Computed values

K3HoBi2Se6 (C2/m) | r2SCAN+rVV10 | energy of formation: -1.30 eV/atom
NaAcPdO3 (Immm) | DFT (r2SCAN) | energy of formation: -2.12 eV/atom
C8H6Cl2LiN2O5 (P-1) | r2SCAN+rVV10 | energy of formation: -0.54 eV/atom
BiGa4Pd15 (P4/mmm) | DFT (r2SCAN) | energy of formation: -0.41 eV/atom
Mo2WSi2C5 (R3m) | SG4 (remark: doubtful: it includes the strain energy of another functional's geometry) | energy of formation: 0.34 eV/atom
MoTeSe (P-6m2) | r2SCAN+rVV10 | energy of formation: -0.50 eV/atom
V3MoC4 (I4/mmm) | revTPSS (remark: doubtful: it includes the strain energy of another functional's geometry) | energy of formation: -0.42 eV/atom
Nb3Mn2Fe (P4/mmm) | DFT (r2SCAN) | energy of formation: 0.04 eV/atom
AlMn (Pmma) | PET-OMat-S (machine-learned potential) | energy of formation: -0.29 eV/atom; vs measured: AlMn (phase not stated): formation enthalpy = -43.4 kJ/mol
Cd31TeSe24S8 (Cm) | HSEsol | energy of formation: -0.68 eV/atom
Pt2Al3 (P-3m1) | DFT (r2SCAN) | energy of formation: -1.08 eV/atom; vs measured: formation enthalpy = -475 kJ/mol (quoted from the de Boer and Pretorius compilations)
Co2Mn0.75Hf0.25Sn (Fm-3m), disordered solid solution | DFT (r2SCAN) | energy of formation: -0.18 eV/atom
MgLi2Br2Cl2 (Cmmm) | hybrid DFT (HSE06) | energy of formation: -1.82 eV/atom
W2SrS6 (C2/m) | DFT (PBEsol) | energy of formation: -0.84 eV/atom
AcGaNpO6 (P312) | r2SCAN+U | energy of formation: -2.96 eV/atom
Fe2Sr3GeO9 (P-3m1) | r2SCAN+U | energy of formation: -2.33 eV/atom
NbTi3C2N2 (P4mm) | DFT (r2SCAN) | energy of formation: -1.40 eV/atom
CoCa4O6 (R-3c) | r2SCAN+U | energy of formation: -2.68 eV/atom
Sb2Te7 (C2/m), no spin | rev-vdW-DF2 | energy of formation: -0.01 eV/atom
ZrScSi (P4/nmm) | DFT (r2SCAN) | energy of formation: -0.66 eV/atom
HfCu3S4 (Amm2) | DFT (r2SCAN) | energy of formation: -0.80 eV/atom
YEr6S8 (Fm-3m) | r2SCAN+rVV10 | energy of formation: -2.35 eV/atom
InSbSSe2 (P3m1) | hybrid DFT (HSE06) (remark: doubtful: it includes the strain energy of another functional's geometry) | energy of formation: -0.41 eV/atom
Mn2PrGeSi (I4mm) | DFT (r2SCAN) | energy of formation: -0.62 eV/atom